Calculated properties

- rhombohedral aluminum trichloride (R$\bar{3}$, no. 148), at 3 GPa: MACE-MPA-0+D3(BJ) (machine-learned potential) (remark: without LO-TO splitting) highest Γ-point phonon frequency 433 cm⁻¹
- monoclinic ZnSr$_{5}$O$_{6}$ (C2/m, no. 12): DFT (r2SCAN) (remark: without LO-TO splitting) highest Γ-point phonon frequency 458 cm⁻¹
- monoclinic PbCaSr$_{2}$Te$_{4}$ (P2/m, no. 10), +1.5% uniaxial strain along [001]: MACE-MPA-0 (machine-learned potential) (remark: without LO-TO splitting) highest Γ-point phonon frequency 162 cm⁻¹
- monoclinic Ta$_{2}$La$_{2}$O$_{7}$F$_{2}$ (C2/m, no. 12): DFT (r2SCAN) (remark: without LO-TO splitting) highest Γ-point phonon frequency 890 cm⁻¹
- tetragonal InCuPd$_{2}$ (P4/mmm, no. 123): DFT (PBEsol) (remark: without LO-TO splitting) highest Γ-point phonon frequency 212 cm⁻¹
- CaO (P63/mmc): optB88-vdW (remark: doubtful: the result may have an error that comes from the set-up or the analysis; without LO-TO splitting) highest Γ-point phonon frequency 454 cm⁻¹; vs expt.: CaO (Fm-3m): highest zone-centre phonon 295 cm⁻¹ (infrared dielectric response)
- RbAuF6 (R-3): DFT (r2SCAN) (remark: without LO-TO splitting) highest Γ-point phonon frequency 623 cm⁻¹
- RbKLiTiOF5 (Imm2): SevenNet-l3i5 (machine-learned potential) (remark: without LO-TO splitting) highest Γ-point phonon frequency 865 cm⁻¹
- monoclinic AlAg$_{2}$Te$_{3}$ (Cc, no. 9): r²SCAN+rVV10 (remark: without LO-TO splitting) highest Γ-point phonon frequency 314 cm⁻¹
- trigonal GaGeSbSe (P3m1, no. 156): r²SCAN+rVV10 (remark: without LO-TO splitting) highest Γ-point phonon frequency 296 cm⁻¹
- rhombohedral AgLi$_{4}$Cl$_{5}$ (R3m, no. 160): DFT (PBEsol) (remark: without LO-TO splitting) highest Γ-point phonon frequency 418 cm⁻¹
- Ge2Si3 (Imma): PET-OMAD-S (machine-learned potential) (remark: without LO-TO splitting) highest Γ-point phonon frequency 477 cm⁻¹
- orthorhombic Ga$_{8}$Ag$_{3}$Er$_{3}$ (Immm, no. 71): DFT (r2SCAN) (remark: without LO-TO splitting) highest Γ-point phonon frequency 244 cm⁻¹
- orthorhombic Ag$_{5}$PO$_{4}$F$_{2}$ (Amm2, no. 38): DFT (r2SCAN) (remark: has imaginary modes; without LO-TO splitting) highest Γ-point phonon frequency 980 cm⁻¹
- orthorhombic Mo$_{3}$Ta$_{5}$ (Pmm2, no. 25): PET-OMat-S (machine-learned potential) (remark: without LO-TO splitting) highest Γ-point phonon frequency 231 cm⁻¹
- hexagonal Ti$_{2}$Ta$_{3}$CN$_{4}$ (P$\bar{6}$m2, no. 187): PET-OMat-S (machine-learned potential) (remark: without LO-TO splitting) highest Γ-point phonon frequency 629 cm⁻¹
- NaCl-type scandium monoselenide, -1% biaxial strain in the (001) plane: DFT (r2SCAN) (remark: without LO-TO splitting) highest Γ-point phonon frequency 254 cm⁻¹
- orthorhombic CdAu$_{6}$Sb (Pmm2, no. 25): DFT (PBEsol) (remark: without LO-TO splitting) highest Γ-point phonon frequency 147 cm⁻¹
- monoclinic Pd$_{3}$Co$_{2}$ (C2/m, no. 12): DFT (PBEsol) (remark: without LO-TO splitting) highest Γ-point phonon frequency 239 cm⁻¹
- tetragonal PbZr$_{2}$HfO$_{8}$ (I$\bar{4}$2m, no. 121), at 5 GPa: DFT (PBEsol) (remark: without LO-TO splitting) highest Γ-point phonon frequency 680 cm⁻¹
- NbCu2 (Immm), on the lattice of NbNi2: PET-OMat-S (machine-learned potential) (remark: without LO-TO splitting) highest Γ-point phonon frequency 286 cm⁻¹
- BaAg2P2 (I4/mmm): DFT (PBEsol) (remark: without LO-TO splitting) highest Γ-point phonon frequency 348 cm⁻¹
- orthorhombic NiSbO$_{2}$ (C222$_{1}$, no. 20), +2% uniaxial strain along [100]: DFT (PBEsol) (remark: without LO-TO splitting) highest Γ-point phonon frequency 527 cm⁻¹
- monoclinic CuAuRb$_{2}$Se$_{2}$ (C2/m, no. 12), on the lattice of Cs2AuCuSe2: DFT (r2SCAN) (remark: without LO-TO splitting) highest Γ-point phonon frequency 300 cm⁻¹
- ZnAgSb (P4/nmm): DFT (PBEsol) (remark: without LO-TO splitting) highest Γ-point phonon frequency 168 cm⁻¹
- hexagonal Zn$_{5}$Au (P$\bar{6}$2m, no. 189): PET-OMat-S (machine-learned potential) (remark: without LO-TO splitting) highest Γ-point phonon frequency 167 cm⁻¹
- Pb6Hg2TeSSe6 (I4mm): SevenNet-0 (machine-learned potential) (remark: without LO-TO splitting) highest Γ-point phonon frequency 150 cm⁻¹
- cubic ZnMg$_{3}$Te$_{4}$ (P$\bar{4}$3m, no. 215): r²SCAN0 (remark: without LO-TO splitting) highest Γ-point phonon frequency 280 cm⁻¹
- trigonal CV$_{2}$ (P$\bar{3}$m1, no. 164), +1.2% uniaxial strain along [11-20]: HISS (remark: doubtful: the cells may differ in a second way, such as a distortion that only some of them made, so their differences needn't come from the stated change; without LO-TO splitting) highest Γ-point phonon frequency 756 cm⁻¹
- triclinic Sn$_{3}$Ag$_{2}$GeAs$_{6}$ (P1, no. 1): MACE-MPA-0 (machine-learned potential) (remark: without LO-TO splitting) highest Γ-point phonon frequency 221 cm⁻¹
- orthorhombic AlZnNO (Pmc2$_{1}$, no. 26): DFT (r2SCAN) (remark: without LO-TO splitting) highest Γ-point phonon frequency 779 cm⁻¹
- tetragonal AuTi$_{2}$ (I4/mcm, no. 140): DFT (PBEsol) (remark: without LO-TO splitting) highest Γ-point phonon frequency 270 cm⁻¹